Simulation summary

crystal; symmetry; system; theory; remark; result; lab value
NiPdSb₆; C2/m; -; r²SCAN+rVV10; -; "per-atom electron population of the occupied Sb(5p) states 3.2; centre of gravity of the occupied Sb 5p states with respect to the Fermi energy -3.60 eV"; -
amorphous Al74Si18Y8 oxide; -; -; r²SCAN+rVV10; a learned potential made the glass; "⟨Z*⟩ of Al 2.77 e; ⟨Z*⟩ of O -1.83 e; ⟨Z*⟩ of Si 3.17 e; ⟨Z*⟩ of Y 3.59 e"; -
CaCuP2O7; P-1; -; r²SCAN; -; compression modulus 86 GPa; -
CaCu₄In; F4̄3m; +1.5% strain applied along the [001] axis; HSE03; -; "DOS near EF (about ±0.2 eV) 0.413 states/eV per atom; strain energy Es 0.961 meV/atom; uniaxial normal stress (compression negative) 1.249 GPa"; -
La₂ScMg₆; P6/mmm; -; r²SCAN; -; "per-atom electron population of the occupied La(5d) states 3.1; centre of gravity of the occupied La 5d states with respect to the Fermi energy -1.31 eV; per-atom electron population of the occupied La(4f) states 0.1; centre of gravity of the occupied La 4f states with respect to the Fermi energy -0.71 eV; per-atom electron population of the occupied Sc(3d) states 2.0; centre of gravity of the occupied Sc 3d states with respect to the Fermi energy -0.94 eV"; -
Ga₂Te₃; Imm2; -; PET-OMAD-S (machine-learned potential); -; compression modulus 27 GPa; -
HgCd3Te4; P-43m; (100) surface, ending in Cd (out of HgCd) over 2 Te, from the bulk band edges; HSE06; -; E_vac − E_VBM 5.43 eV; -
Sc₂AgC; R3̄m; -; r²SCAN; -; formation enthalpy -0.48 eV/atom; -
Ti₃Co₄Cu; R3̄m; -; r²SCAN; -; D(EF) 0.43 per eV per atom; -
YAuSn; P6₃mc; -; r²SCAN; -; "per-atom electron population of the occupied Y(4d) states 2.1; centre of gravity of the occupied Y 4d states with respect to the Fermi energy -3.14 eV; per-atom electron population of the occupied Au(5d) states 9.6; centre of gravity of the occupied Au 5d states with respect to the Fermi energy -5.71 eV; per-atom electron population of the occupied Sn(5s) states 1.4; centre of gravity of the occupied Sn 5s states with respect to the Fermi energy -8.39 eV"; -
rock-salt CaTe; -; -; LDA; -; compression modulus 44 GPa; bulk modulus = 42 GPa (NaCl type, mean cation polyhedral modulus, equals crystal's by symmetry)
K₄CrBr₆; C2/c; -; r²SCAN+U+rVV10; -; volume per atom 31.6 Å3/atom; -
NiSn₆Bi (110); C2/m; 10.3 Å thick film; HSE06; -; calculated Eg 0.00 eV; -
SmPd3S4; Pm-3n; -; r²SCAN; -; "elastic constant C11 166 GPa; elastic constant C12 88.6 GPa; elastic constant C44 28.6 GPa"; -
Sc2Te3; Fddd; -; r²SCAN+rVV10; -; splitting of the top two valence bands 0.00 eV; -
AgIn2PSe2; I-4m2; -; r²SCAN+rVV10 and r²SCAN; -; "elastic constant C11 92.0 GPa; elastic constant C12 33.8 GPa; elastic constant C13 51.1 GPa; elastic constant C33 76.5 GPa; elastic constant C44 18.6 GPa; elastic constant C66 10.6 GPa"; -
Fr₃Rb₂IO₆; C2/m; -; r²SCAN shifted to the HSE06 gap; -; "long-wavelength refractive index 1.81; electronic contribution to the dielectric constant 3.28; index of refraction n for 589 nm light 1.85; optical anisotropy Δn in the long-wavelength limit 0.022; birefringence Δn at 589 nm 0.028; Abbe number 31"; -
I4/mmm Th2N2Te(101) on Pnma MoO3(100), fit 2; -; -; r²SCAN+rVV10; -; "separation work 0.834 J m-2; shortest film–substrate distance 2.40 Å; interfacial dipole energy -3.02 eV"; -
Zn₃AlAs₃; C222₁; -; r²SCAN+rVV10; -; "calculated density 5.17 g/cm3; energy relative to the most stable decomposition products 58 meV/atom; atomisation energy per atom 2.83 eV/atom"; -
HfNi₂Si₂/β-Ga₂O₃ (001) Schottky contact; -; -; r²SCAN; -; interface energy per unit area 0.34 J m-2; -
NaSb₅O₈; P1̄; -; r²SCAN; -; "rate of change of the band gap with pressure -5.0 meV/GPa; calculated volume deformation potential of the band gap aV 0.10 eV; calculated derivative of the smallest direct gap with respect to ln V 0.11 eV; bulk modulus 19.4 GPa"; -
AlAsS3; C2/m; -; r²SCAN + SOC; The undoped crystal's own electrons and holes change the coefficient by 10 μV/K or more up to 10¹⁸ per cm³ at 900 K, and the second set's often at heavier doping and lower temperature too. Those values hang on the gap, and on giving electrons and holes the same relaxation time. r2SCAN usually makes a gap too narrow. HSE06 gives these bands a gap of 1.98 eV; "Seebeck coefficient S of the undoped material in its most conductive direction at 900 K -584 uV/K; undoped Seebeck coefficient along the second-best conducting direction at 900 K 246 uV/K; Seebeck coeff. (intrinsic, 3rd most conductive direction, 900 K) -93 uV/K"; -
Nb₄V₃Mo₄; C2/m; -; r²SCAN; -; "ratio of absorption cross-section to particle volume for a small sphere suspended in water at wavelengths of 400 to 700 nm 11 μm²/μm³; ratio of absorption cross-section to particle volume for a small sphere suspended in water at wavelengths of 700 to 1350 nm 3.7 μm²/μm³"; -
Sn₂Ge₃; R3m; -; PET-OMAD-S (machine-learned potential); "metallic, and in good metals electrons carry most of the heat; the lattice part leaves out scattering by electrons, so may be too high"; "lowest optical-branch frequency at the BZ center (negative for an imaginary mode) 28.53 cm⁻¹; direction-averaged lattice contribution to the thermal conductivity at 300 K 11.32 W/m-K; κL perpendicular to c at 300 K 12.62 W/m-K; average κL at 300 K (isotopically pure) 11.94 W/m-K"; -
La₂Au₁₇; R3̄m; -; r²SCAN; -; "imaginary dielectric function ε2 (interband only) at 0.5 eV 120; imaginary dielectric function ε2 (interband only) at 0.75 eV 76; imaginary dielectric function ε2 (interband only) at 1 eV 44; imaginary dielectric function ε2 (interband only) at 1.25 eV 27; imaginary dielectric function ε2 (interband only) at 1.5 eV 20; imaginary dielectric function ε2 (interband only) at 2 eV 11"; -
KBaPS₄; Pnma; -; r²SCAN+rVV10; without LO-TO splitting; top zone-centre optical mode 585 cm⁻¹; -
Y5HfZn6; Immm; -; r²SCAN; -; D(EF) 0.70 per eV per atom; -
C₁₈H₂₈CoN₆O₁₂; P1̄; -; r²SCAN+rVV10; -; magnetization M 0.05 μB per atom; -
Ca₃Ga₂Si₂; Immm; -; r²SCAN; -; "ratio of absorption cross-section to particle volume for a small sphere suspended in water at wavelengths of 400 to 700 nm 11 μm²/μm³; ratio of absorption cross-section to particle volume for a small sphere suspended in water at wavelengths of 700 to 1350 nm 6.0 μm²/μm³"; -
Ge(SO₃)₂; P2₁/c; F-for-O substitution, reduced coordinates (0.3, 0.72, 0.59), position 4e; r²SCAN with HSE06 band edges; -; "ZPL of the conduction-band-to-defect transition (initial charge state +1) 2.68 eV; classical activation energy for non-radiative electron capture by a centre of charge +1 0.01 eV"; -
Pm-3m ScRh3(111) on P-3m1 PtS2(0001); -; -; r²SCAN+rVV10; -; "shortest film–substrate distance 2.28 Å; interfacial dipole energy -1.08 eV"; -
SrHgGeSe₄; Ama2; at p = 3 GPa; r²SCAN; -; "unit-cell parameter a 10.62 Å; b-axis lattice constant 10.51 Å; cell length c 6.632 Å; calculated density 6.073 g/cm3; average nearest-neighbor distance 2.484 Å; distance from strontium to the closest atom in its first coordination shell 3.111 Å"; "SrHgGeSe4 (Ama2): a = 10.838, b = 10.746, c = 6.638 Å (293 K, X-ray diffraction, on the paper's own axes); SrHgGeSe4 (orthorhombic, Ama2) at ambient pressure: density = 5.814 g/cm³ (153 K, calculated from the unit cell)"